Q: What does r2SCAN+U give for Mn4La2Ra2O11 [Cmmm, no. 65]?
A: The volume is 13.3 Å³ per atom.

Task: estimate the r2SCAN result for AgGaGe2P4 [I-42m].
Answer: volume 20.6 Å³ per atom

Q: What does PET-OMAD-S (machine-learned potential) give for NiCuSn [I4/mmm]?
A: The volume is 14.4 Å³ per atom.

Task: estimate the r2SCAN result for wurtzite-stannite CdCu2GeS4.
Answer: volume 19.8 Å³ per atom
Experiment gives CdCu2GeS4 (Pmn21) a volume of 19.85 Å³/atom (diffraction).

Task: estimate the HSEsol result for Sc3Au3Sb4 [I-43d].
Answer: volume 21.6 Å³ per atom

Task: estimate the r2SCAN result for ScY4S4 [I4/m, no. 87].
Answer: volume 22.1 Å³ per atom

Q: What does PBEsol give for ZnAuPd [Cm, no. 8]?
A: The volume is 15.0 Å³ per atom.

Q: What does r2SCAN give for Ni2PtFe [Pm, no. 6]?
A: The volume is 12.3 Å³ per atom.